At the r2SCAN+rVV10 level, CsRbK2H4 (I4/mmm) shows a volume of 26.0 Å^3/atom.
According to r²SCAN, NiIrCu6 (P4/mmm) has a volume of 11.8 Å^3/atom.
At the BEEF-vdW level, Au5Ag (Cmmm) (-1% uniaxial strain along [010]) shows a volume of 18.6 Å^3/atom.
According to PBEsol, Mn2Fe4Al3In3 (I4/mmm) has a volume of 14.0 Å^3/atom.
At the BEEF-vdW level, L12-ordered Fe3Pt shows a volume of 13.4 Å^3/atom. In experiments on Fe3Pt (Pm-3m), the volume is 14.49 Å³/atom (diffraction).
According to r2SCAN+rVV10, BeReON2H (R3m) has a volume of 8.1 Å^3/atom.
At the r2SCAN+rVV10 level, Fr2RbTlBr6 (Fm-3m) shows a volume of 41.0 Å^3/atom.
At the r2SCAN+U level, a random alloy of Sr2V0.375Ti0.625O4 (I4/mmm) shows a volume of 13.5 Å^3/atom.
At the r2SCAN+rVV10 level, CsNa2TaP8 (P4/nnc) shows a volume of 26.6 Å^3/atom.
According to r²SCAN, MnZnS2 (P3m1) (spins alternating (0001) planes) has a volume of 20.9 Å^3/atom.
According to PBEsol, CsCl-type VRu (+1.2% uniaxial strain along [111]) has a volume of 13.2 Å^3/atom. When unstrained VRu (Pm-3m) is measured, the volume is 13.37 Å³/atom (diffraction).
At the r²SCAN level, Y2NpS3 (I4/mmm) shows a volume of 21.5 Å^3/atom.
At the SevenNet-l3i5 (machine-learned potential) level, Ti2RhPtIn2 (P-6m2) shows a volume of 17.4 Å^3/atom.
At the r2SCAN+rVV10 level, BiS (Pnma) shows a volume of 27.5 Å^3/atom.
According to MACE-MPA-0 (machine-learned potential), Mn5FeCo6 (Cmmm) has a volume of 11.8 Å^3/atom.
According to r²SCAN, Al2SiS (I-42d) has a volume of 21.6 Å^3/atom.
At the r2SCAN+U level, CuMgMn3O8 (C2/m) shows a volume of 11.0 Å^3/atom.
At the r2SCAN+rVV10 level, LiTeI4 (Cccm) shows a volume of 36.4 Å^3/atom.
At the r²SCAN level, Cu4AuZn5 (P4/mmm) shows a volume of 13.1 Å^3/atom.
At the r2SCAN+rVV10 level, C8H6Br4 (P-1) shows a volume of 14.2 Å^3/atom. Experiment gives it a volume of 15.02 Å³/atom (297 K, diffraction).
According to PBEsol, Ti3Pt4 (I4/mmm) has a volume of 15.6 Å^3/atom.
According to r2SCAN+U, Sr3Fe2OsO9 (P-3m1) has a volume of 12.2 Å^3/atom.
At the r²SCAN level, Y2NiCu2 (C2/m) shows a volume of 19.0 Å^3/atom.
At the r2SCAN+rVV10 level, KSrVSe4 (P21/m) shows a volume of 29.0 Å^3/atom.
According to r2SCAN+rVV10, silver titanyl phosphate (C2/c) (no spin) has a volume of 11.5 Å^3/atom.
According to mBEEF, AlB2-type CaSi2 (P6/mmm) (at 2.5 GPa) has a volume of 19.7 Å^3/atom. When CaSi2 (P-3m1) at ambient pressure is measured, the volume is 22.25 Å³/atom (diffraction).
At the r2SCAN+D3(BJ) level, Hf2S3Te (C2/m) (+1% uniaxial strain along [010]) shows a volume of 24.6 Å^3/atom.
At the r²SCAN level, Zr4Ti2In3N3 (C2/c) shows a volume of 16.4 Å^3/atom.
According to r2SCAN+rVV10, RbKNaBi (P63mc) has a volume of 40.7 Å^3/atom.
According to LDA, Ti3Bi (Pm-3n) has a volume of 17.4 Å^3/atom.
At the r²SCAN level, Zr3Fe8Cu (R3m) shows a volume of 14.2 Å^3/atom.
At the HSE06 level, PbCd2ZnSe4 (Cm) (-0.8% biaxial strain in the (010) plane) shows a volume of 29.0 Å^3/atom.